Calculated properties

crystal & space group & case & expt. & theory & remark & result \\
\hline
Ba2Fe3RuGe4 & C2 & double counting: fixed, bands: r2scan, kelvin: 600 & - & r2SCAN+DMFT at 600 K with a fixed double counting & - & spectral weight on magnetic ions normalised to the total at the poorer edge of the DMFT energy gap, assigned 0 if there is no gap or a broad band sets it 0.00 % \\
Ca$_8$AsP$_3$I$_4$ & R$\bar{3}$m & I on the P site (IP) & - & r2SCAN+rVV10 with HSE06 band edges & further charges may be stable & trap level E$_t$ − E$_v$ (2+/1+) 2.05 eV; trap depth E$_c$ − E$_t$ (2+/1+) 0.22 eV; trap level E$_t$ − E$_v$ (1+/0) 2.21 eV; trap depth E$_c$ − E$_t$ (1+/0) 0.05 eV \\
orthorhombic NiSi & Pnma & +1% biaxial strain in the (100) plane & NiSi (Pnma): highest zone-centre phonon = 398 cm⁻¹ (film, Raman scattering at room temperature) & DFT-HSE06 & without LO-TO splitting & highest optical phonon frequency at Γ 411 cm⁻¹ \\
Pd$_8$Cu$_3$ & C2/m & - & - & DFT-r2SCAN & - & Pd 4d partial density of states at the Fermi level per eV per Pd atom 1.30; Cu 3d partial density of states at the Fermi level per eV per Cu atom 0.31 \\
Sc$_3$SiSe & P2$_1$/m & - & - & DFT-r2SCAN & - & volume per atom 22.0 Å³/atom \\
Co$_2$NiRuAl$_4$ & Pmm2 & - & - & DFT (LDA) & - & electronic density of states near the Fermi level (within about 0.2 eV) 0.382 states/eV per atom; maximum atom-resolved spin moment 0.000 μ_B \\
BaIrGa & P6$_3$/mmc & - & - & DFT-r2SCAN & - & volume per atom 25.9 Å³/atom \\
ReGe$_2$ & C2/m & - & - & DFT-r2SCAN & - & compression modulus 172 GPa \\
CaPtZn & Pnma & - & - & DFT-r2SCAN & - & principal component of the electric field gradient at the calcium site 1.11 ×10²¹ V/m²; (V$_{xx}$ − V$_{yy}$)/V$_{zz}$ at the Ca site 0.39; Ca NQCC (absolute value) 1.09 MHz; highest NQR transition frequency for Ca 0.231 MHz; principal component of the electric field gradient at the zinc site 2.71 ×10²¹ V/m²; (V$_{xx}$ − V$_{yy}$)/V$_{zz}$ at the Zn site 0.65 \\
Fe2CoRuP2 & Pmc21 & - & - & DFT-r2SCAN & - & volume per atom 11.3 Å³/atom \\
Pnma Cr3C(001) on Fm-3m Cu(111), fit 2 & - & - & - & r2SCAN+rVV10 & - & W$_{sep}$ 4.18 J/m2; shortest interatomic distance across the interface 2.35 Å; V$_{CPD}$ -0.445 eV \\
PdSeO$_4$ & C2/c & conduction-band electrons & - & r2SCAN + SOC & The undoped crystal's own electrons and holes change the coefficient by 10 μV/K or more up to 10¹⁸ per cm³ at 900 K, and the second set's often at heavier doping and lower temperature too. Those values hang on the gap, and on giving electrons and holes the same relaxation time. r2SCAN usually makes a gap too narrow. HSE06 gives these bands a gap of 3.26 eV & maximum PF/τ at 300 K 17 ×10¹⁰ W/(m K² s); maximum PF/τ at 600 K 23 ×10¹⁰ W/(m K² s); maximum PF/τ at 900 K 24 ×10¹⁰ W/(m K² s) \\